DFT results

When MAX-phase Ti₂AlN is calculated with r2SCAN, the resistivity from phonons at 300 K (in the basal plane) is 16.14 μΩ cm, the resistivity from phonons at 300 K (along c) is 24.26 μΩ cm, the electron-phonon coupling constant λ is 0.282 and the electrons' mean free path at 300 K is 8.204 nm. In the lab, Ti2AlN (P63/mmc) shows a resistivity of 25 μΩ cm (MAX phase, 300 K, residual resistivity ratio 8.5) and a resistivity of 25 μΩ cm (ceramic).
When B2 In1 O6 Sc1 (R32) (2 + 2 superlattice) is calculated with MACE-MPA-0 (machine-learned potential), the energy of formation is -2.70 eV/atom.
We ran r2SCAN on Ni3BiSbS2 (R-3m) and found that its density is 7.71 g/cm³, its cohesive energy is 3.82 eV/atom and its states at Fermi level is 0.38 per eV per atom.
We ran HSE06 on zircon thorium germanate and found that its calculated band gap is 5.77 eV.
We ran HSE06@PBE on the Al1 Ga2 In1 P4(0 1 0) surface (Cm) (3.9 Å film) and found that its calculated smallest direct gap is 2.881 eV.
We ran HSE06 on calcium tellurate (CaTeO₄) (Pbcn) and found that its calculated band gap is 4.36 eV.
When In4P3N (P-43m) is calculated with PBEsol, the longitudinal speed of sound in a polycrystal is 4.820 km/s, the transverse speed of sound in a polycrystal is 2.502 km/s and the elastic Debye temperature is 294.9 K.
We ran r2SCAN on K2 Lu3 O13 P3 (P6₃/m) and found that its electronic permittivity is 3.02, its lowest optical vibration at Γ is 79 cm⁻¹ and its highest vibration at Γ, with the longitudinal shift is 1184 cm⁻¹.
When Ge4 Sc1 Ta1 (F222) is calculated with MACE-MPA-0 (machine-learned potential), the bulk modulus is 139 GPa.
We ran LDA on zinc oxide (ZnO) (F4̄3m) (at 4 GPa) and found that its calculated smallest direct gap is 0.738 eV. When ZnO (zinc blende, F-43m) at ambient pressure is measured, the band gap is 3.27 eV.
When Li2AuSn (F-43m) is calculated with PBEsol, the net moment is 0.00 μB/atom.
We ran LDA on C6 Y1 (Pm3̄m) and found that its lowest optical phonon at the zone centre (negative if imaginary) is -800.7 cm⁻¹.
When C2 N2 Ni1 (Fmm2) is calculated with HSE06, on the structure from r2SCAN, of the electrons alone, at long wavelengths, the birefringence in HSE06 is 0.476 and the refractive index in HSE06 is 1.723.
We ran PET-OMat-S+D3(BJ) (machine-learned potential) on a free-standing 2D crystal of shcherbinaite (vanadium pentoxide) (2 layers) and found that its cleavage energy is 0.45 J/m2.
When AlO(OH) (Pmn21) is calculated with HSE06, the calculated band gap is 7.69 eV.
When Cs2Pd (Pnma) is calculated with PBE, the calculated band gap is 1.08 eV.
We ran r2SCAN on CaMgGe2O6 (R3) and found that its density-of-states mass of the electrons is 0.38 mₑ, its electron mass in the lightest direction is 0.35 mₑ, its electron mass in the heaviest direction is 0.46 mₑ, its electrons' distance to the next band at their edge is 3.01 eV, its density-of-states mass of the holes is 16.74 mₑ and its hole mass in the lightest direction is 4.25 mₑ.
We ran r2SCAN+D3(BJ) on a free-standing 2D crystal of ordered GaTe₀.₅Se₀.₅ (P3̄m1) (2 layers) and found that its cleavage energy is 0.25 J/m2.
We ran r2SCAN+rVV10 on K3 Ni2 O4 (Cmcm) and found that its density is 3.54 g/cm³, its energy above competing phases is -29 meV/atom, its cohesive energy is 4.10 eV/atom and its states at Fermi level is 0.45 per eV per atom.
We ran phonons alone in PBEsol, at 300 K on Pt3Cd (Pm-3m) and found that its mean free path of electrons at 300 K is 7.5 nm.
We ran r2SCAN on Ca2EuSbN (P4/mmm) and found that its density is 5.15 g/cm³, its energy above competing phases is 21 meV/atom, its cohesive energy is 3.99 eV/atom and its states at Fermi level is 0.39 per eV per atom.
We ran HSE06@PBE on NaYO2 (R-3m) and found that its calculated band gap is 6.09 eV.
We ran LDA on C2 Hf1 Si1 (P3m1) (+1% uniaxial strain along [1-100]) and found that its volume is 12.8 Å³/atom.
When aluminum thiophosphate (AlPS₄) (P4̄2c) is calculated with rev-vdW-DF2, the volume is 24.0 Å³/atom. Experiment gives AlPS4 (P222) a volume of 23.99 Å³/atom (diffraction).
When Cu15 Li15 Mg6 Sb4 (P3̄m1) is calculated with a learned potential, on a structure that the potential relaxed and DFT didn't, the volume by a learned potential, on a structure that it relaxed and DFT didn't is 15.90 Å³ per atom, the formation energy by a learned potential, on a structure that it relaxed and DFT didn't is -0.322 eV per atom and the energy above rivals by a learned potential, on a structure that it relaxed and DFT didn't is 24 meV per atom.
When Au1 Cl6 Cs2 I1 (C2/m) is calculated with r2SCAN, the net moment is 0.00 μB/atom.
When VO2(M1) (P21/c) is calculated with r2SCAN+U, the density is 4.66 g/cm³ and the energy above competing phases is -19 meV/atom. When VO2 (P21/c) is measured, the density is 4.65 g/cm³ (specific gravity).
When H6 Li1 Tc1 Y2 (Fm3̄m) is calculated with r2SCAN, the density is 4.93 g/cm³, the cohesive energy is 3.48 eV/atom and the states at Fermi level is 0.256 per eV per atom.
We ran r2SCAN on layered lithium cobalt oxide (R3̄m) and found that its hole mass (harmonic mean over directions) is 3.677 m_e.
When orthorhombic perovskite sodium tantalate (Pnma) is calculated with HSE06, the calculated least direct gap is 4.17 eV, the density is 7.12 g/cm³ and the energy above competing phases is -51 meV/atom. Experimentally, it has a band gap of 4.0 eV (orthorhombic perovskite) and a density of 7.127 g/cm³ (single crystal).
We ran r2SCAN on Ho1 Se2 Th1 (R3̄m) and found that its volume is 24.7 Å³/atom.
We ran PBEsol, harmonic on F3 Na11 Te4 (I4̄m2) and found that its lowest optical phonon at Γ (negative if imaginary) by PBEsol is 38 cm⁻¹, its highest phonon at Γ without the LO shift by PBEsol is 286 cm⁻¹, its lowest phonon among the waves that double the cell (negative if imaginary) by PBEsol is 19 cm⁻¹, its most imaginary phonon (negative, or 0 if there is none) by PBEsol is 0 cm⁻¹, its top of the phonon spectrum by PBEsol is 287 cm⁻¹ and its mean phonon frequency by PBEsol is 145 cm⁻¹.